| Element | Electron affinity (eV) |
|---|---|
| Co | 0.66 |
| Ni | 1.16 |
| Cu | 1.24 |
| Zn | unbound |
| Ga | 0.30 |
| Ge | 1.23 |
| As | 0.80 |
| Se | 2.02 |
| Br | 3.36 |
| Kr | unbound |